DFT results

lithium oxide Li₂O₂ in C2/m by a learned potential, Reuss's bound at 300 K, on a structure that the potential relaxed and DFT didn't => bulk modulus in the Reuss approximation at 300 K computed with a machine-learned force field 64.4 GPa; vs expt.: Li2O2 (P63/mmc): bulk modulus 94.77 GPa (powder, synchrotron XRD in a diamond anvil cell to 57 GPa)